Calculated properties

Pd1 Sn1 Tm1 (P-62m, #189) | r²SCAN | vibrational entropy at 50 K 18.3 J/(mol K) | vibrational entropy at 100 K 51.9 J/(mol K) | vibrational entropy at 200 K 97.8 J/(mol K) | vibrational entropy at 298 K 126.3 J/(mol K) | vibrational entropy at 600 K 177.9 J/(mol K) | vibrational entropy at 1000 K 216.0 J/(mol K)
Cr1 Sb1 Se1 (P213, #198) | r²SCAN | vibrational entropy at 50 K 9.6 J/(mol K) | vibrational entropy at 100 K 33.6 J/(mol K) | vibrational entropy at 200 K 73.8 J/(mol K) | vibrational entropy at 298 K 101.4 J/(mol K) | vibrational entropy at 600 K 152.1 J/(mol K) | vibrational entropy at 1000 K 189.9 J/(mol K)
pyrochlore Lu2Ge2O7 (Fd-3m, #227) | r²SCAN | vibrational entropy at 50 K 15 J/(mol K) | vibrational entropy at 100 K 50 J/(mol K) | vibrational entropy at 200 K 129 J/(mol K) | vibrational entropy at 298 K 200 J/(mol K) | vibrational entropy at 600 K 362 J/(mol K) | vibrational entropy at 1000 K 494 J/(mol K)
Cl5 Cs3 Mn1 (I4/mcm, #140) | r²SCAN+U+rVV10 | vibrational entropy at 50 K 92.7 J/(mol K) | vibrational entropy at 100 K 200.7 J/(mol K) | vibrational entropy at 200 K 335.7 J/(mol K) | vibrational entropy at 298 K 421.2 J/(mol K) | vibrational entropy at 600 K 575.1 J/(mol K) | vibrational entropy at 1000 K 689.4 J/(mol K)
Mg1 O4 Sc2 (Fd-3m, #227) | r²SCAN | vibrational entropy at 50 K 2.8 J/(mol K) | vibrational entropy at 100 K 16.1 J/(mol K) | vibrational entropy at 200 K 62.3 J/(mol K) | vibrational entropy at 298 K 108.5 J/(mol K) | vibrational entropy at 600 K 212.8 J/(mol K) | vibrational entropy at 1000 K 297.5 J/(mol K)
F9 Ir2 Pd1 (P321, #150) | r²SCAN | vibrational entropy at 50 K 32 J/(mol K) | vibrational entropy at 100 K 96 J/(mol K) | vibrational entropy at 200 K 215 J/(mol K) | vibrational entropy at 298 K 307 J/(mol K) | vibrational entropy at 600 K 496 J/(mol K) | vibrational entropy at 1000 K 643 J/(mol K)
Ca2 O6 Sc1 V1 (P21/c, #14) | r²SCAN | vibrational entropy at 50 K 8 J/(mol K) | vibrational entropy at 100 K 40 J/(mol K) | vibrational entropy at 200 K 120 J/(mol K) | vibrational entropy at 298 K 191 J/(mol K) | vibrational entropy at 600 K 343 J/(mol K) | vibrational entropy at 1000 K 465 J/(mol K)
Sr3Gd4O9 (R3) | r²SCAN | vibrational entropy at 50 K 42 J/(mol K) | vibrational entropy at 100 K 133 J/(mol K) | vibrational entropy at 200 K 302 J/(mol K) | vibrational entropy at 298 K 430 J/(mol K) | vibrational entropy at 600 K 688 J/(mol K) | vibrational entropy at 1000 K 886 J/(mol K)
Cu2 Mg1 Se2 (R-3m, #166) | r²SCAN | vibrational entropy at 50 K 26.5 J/(mol K) | vibrational entropy at 100 K 74.0 J/(mol K) | vibrational entropy at 200 K 145.0 J/(mol K) | vibrational entropy at 298 K 191.5 J/(mol K) | vibrational entropy at 600 K 276.5 J/(mol K) | vibrational entropy at 1000 K 339.5 J/(mol K)
Au2 Ba1 Ge1 S1 Se3 (P1, #1) | r²SCAN+rVV10 | vibrational entropy at 50 K 73.6 J/(mol K) | vibrational entropy at 100 K 154.4 J/(mol K) | vibrational entropy at 200 K 267.2 J/(mol K) | vibrational entropy at 298 K 340.8 J/(mol K) | vibrational entropy at 600 K 476.8 J/(mol K) | vibrational entropy at 1000 K 577.6 J/(mol K)
Ba1 Se4 Y2 (Pnma, #62) | r²SCAN+rVV10 | vibrational entropy at 50 K 35.0 J/(mol K) | vibrational entropy at 100 K 105.0 J/(mol K) | vibrational entropy at 200 K 207.9 J/(mol K) | vibrational entropy at 298 K 273.7 J/(mol K) | vibrational entropy at 600 K 394.1 J/(mol K) | vibrational entropy at 1000 K 482.3 J/(mol K)
C2 Mn1 N2 S2 (C2/m, #12) | r²SCAN+rVV10 | vibrational entropy at 50 K 17.5 J/(mol K) | vibrational entropy at 100 K 54.6 J/(mol K) | vibrational entropy at 200 K 119.7 J/(mol K) | vibrational entropy at 298 K 168.0 J/(mol K) | vibrational entropy at 600 K 266.7 J/(mol K) | vibrational entropy at 1000 K 346.5 J/(mol K)
λ-PrBO3 | r²SCAN | vibrational entropy at 50 K 5.5 J/(mol K) | vibrational entropy at 100 K 23.0 J/(mol K) | vibrational entropy at 200 K 59.5 J/(mol K) | vibrational entropy at 298 K 89.0 J/(mol K) | vibrational entropy at 600 K 155.5 J/(mol K) | vibrational entropy at 1000 K 213.0 J/(mol K)
MnSiF6 (R-3) | r²SCAN+U | vibrational entropy at 50 K 13.6 J/(mol K) | vibrational entropy at 100 K 44.0 J/(mol K) | vibrational entropy at 200 K 108.0 J/(mol K) | vibrational entropy at 298 K 162.4 J/(mol K) | vibrational entropy at 600 K 281.6 J/(mol K) | vibrational entropy at 1000 K 378.4 J/(mol K)
Cr1 O6 Sc1 Te1 (P-31c, #163) | r²SCAN+U | vibrational entropy at 50 K 4.5 J/(mol K) | vibrational entropy at 100 K 23.4 J/(mol K) | vibrational entropy at 200 K 79.2 J/(mol K) | vibrational entropy at 298 K 135.0 J/(mol K) | vibrational entropy at 600 K 264.6 J/(mol K) | vibrational entropy at 1000 K 372.6 J/(mol K)
rhombohedral Ni3C | r²SCAN | vibrational entropy at 50 K 5.6 J/(mol K) | vibrational entropy at 100 K 25.6 J/(mol K) | vibrational entropy at 200 K 64.8 J/(mol K) | vibrational entropy at 298 K 94.8 J/(mol K) | vibrational entropy at 600 K 156.8 J/(mol K) | vibrational entropy at 1000 K 206.0 J/(mol K) [experiment: Ni3C (hexagonal, R-3c): standard entropy 106 J/(mol K) (298 K)]
tavorite-type LiNi(SO4)F | r²SCAN+U | vibrational entropy at 50 K 8.0 J/(mol K) | vibrational entropy at 100 K 32.8 J/(mol K) | vibrational entropy at 200 K 88.8 J/(mol K) | vibrational entropy at 298 K 137.6 J/(mol K) | vibrational entropy at 600 K 247.2 J/(mol K) | vibrational entropy at 1000 K 340.8 J/(mol K)
Ge1 Mn1 O1 (Imm2, #44) | r²SCAN | vibrational entropy at 50 K 9.6 J/(mol K) | vibrational entropy at 100 K 30.0 J/(mol K) | vibrational entropy at 200 K 65.4 J/(mol K) | vibrational entropy at 298 K 91.2 J/(mol K) | vibrational entropy at 600 K 140.7 J/(mol K) | vibrational entropy at 1000 K 178.2 J/(mol K)
S8 V9 (P1, #1) | r²SCAN | vibrational entropy at 50 K 17 J/(mol K) | vibrational entropy at 100 K 87 J/(mol K) | vibrational entropy at 200 K 262 J/(mol K) | vibrational entropy at 298 K 403 J/(mol K) | vibrational entropy at 600 K 678 J/(mol K) | vibrational entropy at 1000 K 891 J/(mol K)
Cd1 Mg1 Te2 (Pmn21, #31) | r²SCAN+rVV10 | vibrational entropy at 50 K 36.0 J/(mol K) | vibrational entropy at 100 K 77.2 J/(mol K) | vibrational entropy at 200 K 134.8 J/(mol K) | vibrational entropy at 298 K 172.0 J/(mol K) | vibrational entropy at 600 K 240.0 J/(mol K) | vibrational entropy at 1000 K 290.8 J/(mol K)
Bi2OSe2 (P4/nmm) | r²SCAN+rVV10 | vibrational entropy at 50 K 38.0 J/(mol K) | vibrational entropy at 100 K 88.0 J/(mol K) | vibrational entropy at 200 K 158.0 J/(mol K) | vibrational entropy at 298 K 203.5 J/(mol K) | vibrational entropy at 600 K 288.0 J/(mol K) | vibrational entropy at 1000 K 351.0 J/(mol K)
Cu2 In2 S1 Se3 (C2, #5) | r²SCAN | vibrational entropy at 50 K 47.2 J/(mol K) | vibrational entropy at 100 K 120.0 J/(mol K) | vibrational entropy at 200 K 230.4 J/(mol K) | vibrational entropy at 298 K 304.0 J/(mol K) | vibrational entropy at 600 K 440.0 J/(mol K) | vibrational entropy at 1000 K 540.8 J/(mol K)
B1 NaCl | r²SCAN | vibrational entropy at 50 K 6.2 J/(mol K) | vibrational entropy at 100 K 23.4 J/(mol K) | vibrational entropy at 200 K 51.4 J/(mol K) | vibrational entropy at 298 K 70.0 J/(mol K) | vibrational entropy at 600 K 104.2 J/(mol K) | vibrational entropy at 1000 K 129.4 J/(mol K) [experiment: standard entropy 72.13 J/(mol K) (298.15 K)]
K1 P1 Zn1 (P63/mmc, #194) | r²SCAN | vibrational entropy at 50 K 10.5 J/(mol K) | vibrational entropy at 100 K 35.7 J/(mol K) | vibrational entropy at 200 K 75.0 J/(mol K) | vibrational entropy at 298 K 102.0 J/(mol K) | vibrational entropy at 600 K 152.4 J/(mol K) | vibrational entropy at 1000 K 190.2 J/(mol K)
Mg1 Te1 (R3m, #160) | r²SCAN+rVV10 | vibrational entropy at 50 K 14.2 J/(mol K) | vibrational entropy at 100 K 31.6 J/(mol K) | vibrational entropy at 200 K 58.2 J/(mol K) | vibrational entropy at 298 K 76.2 J/(mol K) | vibrational entropy at 600 K 110.0 J/(mol K) | vibrational entropy at 1000 K 135.2 J/(mol K) [experiment: Mg1 Te1 (hexagonal, P63mc): standard entropy 74.5 J/(mol K) (298 K)]
K2CN2 (C2/m) | r²SCAN | vibrational entropy at 50 K 13.0 J/(mol K) | vibrational entropy at 100 K 45.0 J/(mol K) | vibrational entropy at 200 K 97.0 J/(mol K) | vibrational entropy at 298 K 133.0 J/(mol K) | vibrational entropy at 600 K 205.0 J/(mol K) | vibrational entropy at 1000 K 262.5 J/(mol K)
Al5 O12 Sc3 (Ia-3d, #230) | r²SCAN | vibrational entropy at 50 K 6 J/(mol K) | vibrational entropy at 100 K 42 J/(mol K) | vibrational entropy at 200 K 158 J/(mol K) | vibrational entropy at 298 K 276 J/(mol K) | vibrational entropy at 600 K 554 J/(mol K) | vibrational entropy at 1000 K 792 J/(mol K)
Ca2 I1 N1 (P63/mmc, #194) | r²SCAN | vibrational entropy at 50 K 12.0 J/(mol K) | vibrational entropy at 100 K 39.6 J/(mol K) | vibrational entropy at 200 K 88.0 J/(mol K) | vibrational entropy at 298 K 122.8 J/(mol K) | vibrational entropy at 600 K 188.8 J/(mol K) | vibrational entropy at 1000 K 239.2 J/(mol K)
Na3Ca3GaP4 (P63mc) | r²SCAN | vibrational entropy at 50 K 28 J/(mol K) | vibrational entropy at 100 K 104 J/(mol K) | vibrational entropy at 200 K 243 J/(mol K) | vibrational entropy at 298 K 341 J/(mol K) | vibrational entropy at 600 K 526 J/(mol K) | vibrational entropy at 1000 K 664 J/(mol K)
Ba1 N8 Sr1 V4 (P-31m, #162) | r²SCAN | vibrational entropy at 50 K 21 J/(mol K) | vibrational entropy at 100 K 71 J/(mol K) | vibrational entropy at 200 K 178 J/(mol K) | vibrational entropy at 298 K 267 J/(mol K) | vibrational entropy at 600 K 470 J/(mol K) | vibrational entropy at 1000 K 637 J/(mol K)
MgRu2O6 (P-31m) | r²SCAN | vibrational entropy at 50 K 8.1 J/(mol K) | vibrational entropy at 100 K 33.3 J/(mol K) | vibrational entropy at 200 K 98.1 J/(mol K) | vibrational entropy at 298 K 157.5 J/(mol K) | vibrational entropy at 600 K 290.7 J/(mol K) | vibrational entropy at 1000 K 399.6 J/(mol K)
β-GaS (P63/mmc, #194) | r²SCAN+rVV10 | vibrational entropy at 50 K 6.0 J/(mol K) | vibrational entropy at 100 K 18.2 J/(mol K) | vibrational entropy at 200 K 40.6 J/(mol K) | vibrational entropy at 298 K 57.4 J/(mol K) | vibrational entropy at 600 K 90.2 J/(mol K) | vibrational entropy at 1000 K 115.2 J/(mol K) [experiment: standard entropy 57.1 J/(mol K) (298 K, low-temperature calorimetry)]